Values from experiment

In the laboratory, Fe4O5 (orthorhombic, N=3 member, Cmcm, 36 atoms per cell, X-ray diffraction) shows a conventional cell volume of 356 Å³.
In the laboratory, CaIrO3 (Cmcm, Z = 4, powder X-ray diffraction) shows a conventional cell volume of 226 Å³.
According to lab measurements, SrNiGe (orthorhombic anti-SnFCl type, Pnma, Z = 4, 300 K, Pnma setting, X-ray diffraction) has a conventional cell volume of 272 Å³.
According to lab measurements, LaB6 (cubic, CsCl type, Pm-3m, 7 atoms per cell) has a conventional cell volume of 72 Å³.
In the laboratory, UNI (PbFCl type, P4/nmm, Z = 2) shows a conventional cell volume of 147 Å³.
In the laboratory, Sr3Ir4Sn4 (I-43m, 22 atoms per cell, X-ray diffraction of powder and single crystal) shows a conventional cell volume of 527 Å³.
According to lab measurements, HoMgSn (I4/mmm, Z = 4, powder X-ray diffraction) has a conventional cell volume of 300 Å³.
In the laboratory, NaSn2F5 (P42/nbc, 64 atoms per cell, diffraction) shows a conventional cell volume of 1110 Å³.
In the laboratory, LaPt3Si (tetragonal CePt3B-type, P4mm, Z = 1, X-ray diffraction) shows a conventional cell volume of 92 Å³.
In the laboratory, Nd4(GeS4)3 (rhombohedral, hexagonal axes, R3c, hexagonal axes, Z = 6) shows a conventional cell volume of 2560 Å³.
In the laboratory, FeH4C6N6 (P21/c, Z = 2, diffraction) shows a conventional cell volume of 465 Å³.
According to lab measurements, LiH (NaCl type, Fm-3m, Z = 4, 298 K) has a conventional cell volume of 68 Å³.
According to lab measurements, Fe2As2H4O9 (P21/c, 68 atoms per cell, 120 K, diffraction) has a conventional cell volume of 722 Å³.
According to lab measurements, C6SCl5 (C2/c, 96 atoms per cell, 298 K, diffraction) has a conventional cell volume of 1800 Å³.
According to lab measurements, NaC4O3N2H4Br (C2/c, Z = 8, 298 K, diffraction) has a conventional cell volume of 1420 Å³.
In the laboratory, NiSn (Pbam, 32 atoms per cell, diffraction) shows a conventional cell volume of 520 Å³.
In the laboratory, ZrB12 (Fm-3m, 52 atoms per cell) shows a conventional cell volume of 406 Å³.
According to lab measurements, CeIn2Pd (Cmcm, Z = 4, single crystal, 293 K, single-crystal X-ray diffraction) has a conventional cell volume of 368 Å³.
According to lab measurements, Pr2Pd2Pb (P4/mbm, 10 atoms per cell, diffraction) has a conventional cell volume of 238 Å³.
According to lab measurements, H3C6Br3O2 (P212121, 56 atoms per cell, 120 K, diffraction) has a conventional cell volume of 808 Å³.
According to lab measurements, Sn (Fd-3m, 8 atoms per cell, 298 K, semiconducting form) has a conventional cell volume of 273 Å³.
In the laboratory, PbI2 (Cd(OH)Cl type (C27), P63mc, 6 atoms per cell) shows a conventional cell volume of 251 Å³.
According to lab measurements, BaNiS2 (P4/nmm, 8 atoms per cell, diffraction) has a conventional cell volume of 174 Å³.
According to lab measurements, FePH4O6 (Pbca, Z = 8, diffraction) has a conventional cell volume of 872 Å³.